Calculated properties

Calculations on orthorhombic CsPbCl3 (Pnma) with r2SCAN+rVV10, quasi-harmonic to first order, at constant pressure, with the electrons' part, if any yield a heat capacity at constant pressure at 300 K by r2SCAN of 127.5 J/(mol K). In the lab, CsPbCl3 (Pnma) shows a heat capacity of 121.4 J/(mol K) (298 K, pulse transient).

With r2SCAN, quasi-harmonic to first order, at constant pressure, with the electrons' part, if any, we obtain for orthorhombic BeGeN<sub>2</sub> (Pna2<sub>1</sub>) a heat capacity at constant pressure at 300 K by r2SCAN of 58.8 J/(mol K).

With r2SCAN, quasi-harmonic to first order, at constant pressure, with the electrons' part, if any, we obtain for B3 BeS a heat capacity at constant pressure at 300 K by r2SCAN of 36.6 J/(mol K). In the lab, it shows a heat capacity of 34 J/(mol K) (298 K).

Calculations on double perovskite Cs2F6NaSc with r2SCAN, quasi-harmonic to first order, at constant pressure yield a heat capacity at constant pressure at 300 K by r2SCAN of 235 J/(mol K).

Calculations on cubic Dy<sub>4</sub>Ir<sub>7</sub>Sn<sub>6</sub> (Im-3m) with r2SCAN, quasi-harmonic to first order, at constant pressure, with the electrons' part, if any yield a heat capacity at constant pressure at 300 K by r2SCAN of 420 J/(mol K).

Calculations on alpha-BMo with r2SCAN, quasi-harmonic to first order, at constant pressure, with the electrons' part, if any yield a heat capacity at constant pressure at 300 K by r2SCAN of 37.6 J/(mol K). When BMo (I41/amd) is measured, the heat capacity is 39.4 J/(mol K) (polycrystal, 298.16 K, drop calorimetry).

With r2SCAN, quasi-harmonic to first order, at constant pressure, with the electrons' part, if any, we obtain for orthorhombic BaCrCuS<sub>3</sub> (Cmcm) a heat capacity at constant pressure at 300 K by r2SCAN of 141.6 J/(mol K).

With r2SCAN, quasi-harmonic to first order, at constant pressure, with the electrons' part, if any, we obtain for triclinic AuNa<sub>7</sub>O<sub>14</sub>Sc<sub>6</sub> (P-1) a heat capacity at constant pressure at 300 K by r2SCAN of 577 J/(mol K).